First-principles data

We ran TASK on BaAgCu3Se3 [Cmcm, #63] and found that its calculated E_g,dir^TASK − E_g,fund^TASK is 0.67 eV.

We ran GGA-PBE on Ge2Si [Pmn21, #31] and found that its incompressibility is 68 GPa.

When rock-salt silicon carbide [Fm-3m, #225] is calculated with GGA-PBEsol, the formation energy is 0.38 eV/atom. As measured, SiC (β, F-43m) has a formation enthalpy of -65.27 kJ/mol, or -0.3382 eV/atom (298.15 K).

We ran LDA+SOC on cubic perovskite CsHgF3 [Pm-3m] (remark: doubtful) and found that its hole effective mass (harmonic mean over directions) is 0.830 m_0.

We ran r2SCAN+U on Mn2TiRuO6 [R3, #146] and found that its formation energy is -2.18 eV/atom.

When RbCuS [Cmcm, #63] (ISPIN = 1) is calculated with r²SCAN, the crystal density is 3.33 g/cm3 and the cohesive energy of the solid is 3.41 eV/atom.

When LuFeB2 [Pnma, #62] is calculated with a learned potential, Reuss's bound at 300 K, on a structure that the potential relaxed and DFT didn't, the Reuss-averaged bulk modulus B_R at room temperature (ML potential) is 157.2 GPa.

We ran r²SCAN on Ta3Se8 [R-3, #148] (remark: doubtful: it includes the strain energy of another functional's geometry) and found that its formation energy is -0.49 eV/atom.

We ran r²SCAN on LiCoP [P4/nmm, #129] and found that its crystal density is 4.10 g/cm3, its cohesive energy of the solid is 3.88 eV/atom and its D(E_F) is 0.394 per eV per atom.

When K2SrP6 [P-6m2, #187] is calculated with LAK, the net spin moment is 0.00 μB/atom.

We ran r²SCAN on Ra2PbF6 [Immm, #71] and found that its cell volume per atom is 20.2 Å3/atom.

When NaGeI3 [Cmc21, #36] is calculated with r2SCAN+rVV10, the cell volume per atom is 34.2 Å3/atom.

We ran GGA-PBEsol on BaBi2Sb [P4/mmm, #123] (wavelength: 532, thickness: 10) and found that its smallest principal plasma frequency ħω_p is 6.20 eV, its reflectance R at λ = 532 nm is 68 %, its −Re(ε)/Im(ε) at a wavelength of 532 nm is 0.94, its CIELAB lightness is 87, its red–green coordinate a* is 2 and its CIE b* is 6.

We ran r2SCAN+rVV10 on Hg4As2BrCl [Pmma, #51] and found that its effective mass of electrons is 0.11 m_0.

When Ca3PbF8 [P4/mmm, #123] (applied [110]–[001] shear of +1.8%) is calculated with r²SCAN, the hole effective mass (harmonic mean over directions) is 3.113 m_0, the strain-induced change in total energy is 0.447 meV per atom and the shearing stress is 0.561 GPa.

When Nb2W2C3 [I4/mmm, #139] is calculated with SevenNet-0 (machine-learned potential), the incompressibility is 322 GPa.

When LiBr3·2H2O [P2/m, #10] is calculated with QSGW, the calculated VBM–CBM gap is 5.20 eV.

We ran r²SCAN on Fe3CoAs2 [P4mm, #99] and found that its cell volume per atom is 13.8 Å3/atom.

When defect stannite HgIn2Te4 is calculated with r2SCAN+rVV10, the formation energy is -0.38 eV/atom.

When Bi2InO4Cl [P4/mmm, #123] is calculated with r²SCAN, the incompressibility is 80 GPa.

We ran r²SCAN on Li2InO2F [Pmmn] and found that its net spin moment is 0.00 μB/atom.

We ran GGA-PBEsol on SnSiO4 [Cmmm, #65] and found that its effective mass of electrons is 0.27 m_0.

When Si4Ge3C [P-43m, #215] (-3% equibiaxial strain in (001)) is calculated with PET-MAD-S 1.6 (machine-learned potential), the cell volume per atom is 17.4 Å3/atom.

When potassium cyanate [Amm2, #38] is calculated with r²SCAN, the cell volume per atom is 19.5 Å3/atom.

When zinc oxide is calculated with r²SCAN, the cell volume per atom is 11.8 Å3/atom. In experiments on ZnO (P63mc), the volume is 11.90 Å³/atom (298 K, diffraction).

We ran r²SCAN on MgRhH [I4/mmm, #139] and found that its ΔE vs. competing phases is -43 meV per atom and its D(E_F) is 0.21 per eV per atom.

We ran GGA-PBE on CaCu2 [Imma, #74] and found that its formation energy is -0.13 eV/atom.

We ran r²SCAN on Sr4PbCeO8 [P2/m, #10] and found that its crystal density is 6.11 g/cm3, its ΔE vs. competing phases is 3 meV per atom and its cohesive energy of the solid is 5.42 eV/atom.

When lithium metagermanate [Cmc21, #36] is calculated with r2SCAN+rVV10, the formation energy is -2.16 eV/atom.

When LiErS2 [R-3m, #166] is calculated with rev-vdW-DF2, the formation energy is -1.94 eV/atom.

When tetragonal silver tetraiodomercurate is calculated with r2SCAN+rVV10, the formation energy is -0.29 eV/atom.

We ran PBE+D3(BJ) on a sheet of ZrSnS4 [P2/m] (1 layer) and found that its cleavage energy is 0.35 J m⁻².